Experimentally, BaHI (P4/nmm) has a volume of 28.73 Å³/atom (diffraction). r²SCAN+rVV10 predicts that tetragonal BaHI (space group #129) has a volume per atom of 28.5 Å³ per atom. DFT-PBEsol gives tetragonal BaSb₄Te₃ (space group #123) (wavelength: 633, thickness: 10) a CIELAB a* of 0.00, a b* (yellowness/blueness) of 3, a CIELAB chroma of 3, a solar absorptance α_s (flat surface) of 12 %, a T_vis (daylight, 10 nm thick film) of 40 % and a hyperbolic bandwidth of 0.00 eV. DFT (LDA) predicts that a two-dimensional structure of rhombohedral Bi₃Se₄ (space group #166) (2 layers) has an energy of cleavage of 0.30 J m⁻². DFT (LDA) predicts that Sc(SCN)S (space group P21/m) (remark: without LO-TO splitting) has a highest optical phonon frequency at Γ of 2008 cm-1. phonons alone in r²SCAN, at 300 K gives tetragonal CaRh₂Si₂ (space group #139) a mean free path of conduction electrons at 300 K with the r2SCAN meta-GGA of 15.7 nm. r²SCAN+rVV10 predicts that trigonal ordered SbSe₀.₅S₀.₅ (space group #156) has a volume per atom of 26.9 Å³ per atom. DFT-r2SCAN predicts that Ag4Ta3SbO12 (space group R-3) has a volume per atom of 12.1 Å³ per atom. r²SCAN+rVV10 predicts that tetragonal CsGaCl₄ (space group #88) has a density ρ of 2.90 g/cm³, an energy relative to the most stable decomposition products of 30 meV atom⁻¹ and a cohesion energy of 3.33 eV/atom. r²SCAN+rVV10 gives KMgInSb2 (space group Cmme) a net magnetization of 0.00 μ_B/atom. DFT-PBEsol predicts that Na2HgO2 (space group I4/mmm) (-4.5% biaxial strain in the (001) plane) (remark: doubtful) has a smallest first-neighbour distance of mercury of 1.977 Å and a longest Hg bond length in the first coordination shell of 1.977 Å. r²SCAN+D3(BJ) predicts that hexagonal ordered W₀.₅Mo₀.₅S₂ (space group #187) has a volume per atom of 17.9 Å³ per atom. DFT (LDA) gives tetragonal InAl₂SbAs₂ (space group #119) a calculated lowest direct band-gap energy E_dir of 0.638 eV. DFT-r2SCAN predicts that orthorhombic Mg₅Cu₃Al (space group #21) has a density ρ of 3.67 g/cm³, a cohesion energy of 2.74 eV/atom and a density of states at the Fermi level of 0.34 per eV per atom. When NaPO3 (P21/c) is measured, the volume is 13.12 Å³/atom (diffraction). DFT-HSE06 gives trigonal NaPO₃ (space group #144) a volume per atom of 14.7 Å³ per atom. DFT (LDA) gives rhombohedral PtB (space group #166) an absorption length at 30.4 nm (TDDFT) of 13.2 nm, an absorption length at 58.4 nm (TDDFT) of 6.3 nm, a TDDFT reflectance at 30.4 nm of 1.94 % and a TDDFT reflectance at 58.4 nm of 20.9 %. DFT-r2SCAN gives triclinic V₃Mo₂O₁₂ (space group #2) a density ρ of 4.27 g/cm³, an energy relative to the most stable decomposition products of 72 meV atom⁻¹ and a cohesion energy of 5.80 eV/atom. DFT-PBEsol gives Ti (space group P6/mmm) an in-plane ρλ product of 13.40 10⁻¹⁶ Ω m² and a (ρλ)_c of 15.12 10⁻¹⁶ Ω m². Measurements on FeS2 (Pa-3) find a volume of 13.25 Å³/atom (295 K, diffraction). DFT-PBE gives pyrite FeS₂ (space group #205) a volume per atom of 13.2 Å³ per atom. DFT-r2SCAN predicts that cubic Zn₃WN₄ (space group #215) has a density ρ of 7.47 g/cm³, an energy relative to the most stable decomposition products of 28 meV atom⁻¹ and a cohesion energy of 4.33 eV/atom. MACE-MPA-0 (machine-learned potential) gives RuCrCoSi (space group F-43m) a min. optical phonon freq. at Γ (imag. as negative) of 192.7 cm-1. DFT-r2SCAN predicts that MgCd2MoO6 (space group R3) has an E_f of -1.96 eV/atom. VASP (PBEsol) predicts that diamond (C), doped with 10^17.4 cm⁻³ Be, grown at 1100 °C has a chemical-potential supersaturation of 3.26 eV. DFT-r2SCAN predicts that cubic SrAgAu₄ (space group #216) has a volume per atom of 20.6 Å³ per atom. DFT-PBEsol gives hexagonal Ti₂RuC (space group #194) a min. optical phonon freq. at Γ (imag. as negative) of 52.70 cm-1. In experiments on InAs (F-43m), the density is 5.66 g/cm³ (given as specific gravity) and the cohesive energy is 2.82 eV per atom. r²SCAN+rVV10 gives zinc blende InAs (space group #216) a density ρ of 5.60 g/cm³, an energy relative to the most stable decomposition products of -274 meV atom⁻¹ and a cohesion energy of 3.21 eV/atom. DFT-PBEsol gives orthorhombic CaPb₂F₆ (space group #71) a calculated E_g of 4.34 eV. DFT-r2SCAN predicts that AgZn3 (space group P63/mmc) has an E_f of -0.03 eV/atom. r²SCAN+rVV10 predicts that monoclinic Cs₂BeH₄ (space group #12) has a density ρ of 3.45 g/cm³, an energy relative to the most stable decomposition products of 59 meV atom⁻¹ and a cohesion energy of 2.46 eV/atom. DFT-HSE06 predicts that tetragonal Ba₂Mn₄As₂Te₃ (space group #139) has a calculated E_g of 1.45 eV. In experiments on LaLuO3 (perovskite, Pnma), the static permittivity is 22 (single crystal). DFT-PBE gives trigonal LaLuO₃ (space group #156) a total (electronic + ionic) dielectric constant of 23.6. PBEsol, harmonic predicts that Mg2OsH6 (space group Fm-3m) (element: H) has a lowest zone-centre optic phonon wavenumber calculated with PBEsol (negative when imaginary) of 179 cm-1, a PBEsol wavenumber of the highest mode at q = 0 with no LO-TO correction of 2085 cm-1, a min ω_ph(q) over cell-doubling q (PBEsol, < 0 if imaginary) of 87 cm-1, a most negative phonon frequency (PBEsol, 0 if no imaginary modes) of 0 cm-1, a highest phonon frequency calculated with PBEsol of 2088 cm-1 and a mean vibrational frequency calculated with the PBEsol functional of 793 cm-1. As measured, unstrained SbSI (paraelectric, Pnma) has an optical gap of 1.95 eV (300 K, optical absorption edge). PBE+D3(BJ) predicts that SbSI (space group Pnma) (+1.5% shear strain between [010] and [100]) has a calculated E_g of 1.52 eV.